Crystal; Space group; Case; Method; Remark; Highest zone-center phonon [cm-1]; lab value
Ta₄CN; No. 12; -; DFT (PBEsol); without LO-TO splitting; 681; -
xenotime ErPO₄; -; -; BEEF-vdW; without LO-TO splitting; 1014; highest zone-centre phonon 1060 cm⁻¹ (single crystal, 295 K, polarised Raman scattering)
Heusler VGaFe₂; -; biaxial ε∥ = -2.25%, (001) plane; DFT (PBEsol); without LO-TO splitting; 327; -
Sr2Cr2OSe2F2; I4/mmm; -; r2SCAN+U; without LO-TO splitting; 467; -
Ag₃AuLa₂; No. 25; -; hybrid DFT (HSE06); without LO-TO splitting; 153; -
RhNb; No. 123; biaxial ε∥ = +1.6%, (100) plane; DFT (LDA); without LO-TO splitting; 215; -
Mo₂Sm₂O₇; No. 88; -; r2SCAN+U; without LO-TO splitting; 717; -
ordered GaTe₀.₇₅Se₀.₂₅; No. 156; under 1.5 GPa pressure; rVV10; without LO-TO splitting; 279; -